DFT results

r²SCAN+rVV10 predicts that monoclinic ZrNb2O7 in Cm has a volume of 14.1 Å³ per atom.
PBEsol+D3(BJ) gives rhombohedral Na4BaAs2 in R-3m a volume of 25.0 Å³ per atom.
r²SCAN+rVV10 gives orthorhombic Sr5Bi2Te2 in Cmce a volume of 36.6 Å³ per atom.
r²SCAN+rVV10 predicts that tetragonal NaNd5Se8 in I-4 has a volume of 25.2 Å³ per atom.
MACE-MPA-0 (machine-learned potential) predicts that rhombohedral Y2Hf2Ir3 in R-3m has a volume of 21.2 Å³ per atom.
r2SCAN meta-GGA predicts that orthorhombic Sm3Ga2Sn3 in Cmcm has a volume of 25.0 Å³ per atom.
r2SCAN meta-GGA gives monoclinic TiSn3S6Se2 in C2/m a volume of 23.7 Å³ per atom.
r2SCAN meta-GGA predicts that rhombohedral InAsTe3 in R3m has a volume of 31.0 Å³ per atom.
r²SCAN+D3(BJ) predicts that solid hydrogen peroxide (HO) in P41212 (under 4 GPa pressure) has a volume of 6.6 Å³ per atom. Experiment gives HO (P41212) at ambient pressure a volume of 8.24 Å³/atom (diffraction).
r2SCAN meta-GGA gives trigonal Ta5VCN5 in P3m1 a volume of 10.5 Å³ per atom.
MACE-MPA-0 (machine-learned potential) gives SrLi4Ge3 in P4/mmm a volume of 21.3 Å³ per atom.
r2SCAN meta-GGA predicts that Ca7PbHf12O32 in Cm has a volume of 14.2 Å³ per atom.
r2SCAN meta-GGA predicts that monoclinic La8Ga2Ti2O19 in Pm has a volume of 15.9 Å³ per atom.
r²SCAN+U gives monoclinic HfV3O9 in Cc a volume of 16.8 Å³ per atom.
r2SCAN meta-GGA predicts that tetragonal GaSb2O4Br in P4/mmm has a volume of 14.9 Å³ per atom.
SevenNet-l3i5 (machine-learned potential) gives tetragonal Zr4PdHg in P4/mmm a volume of 21.4 Å³ per atom.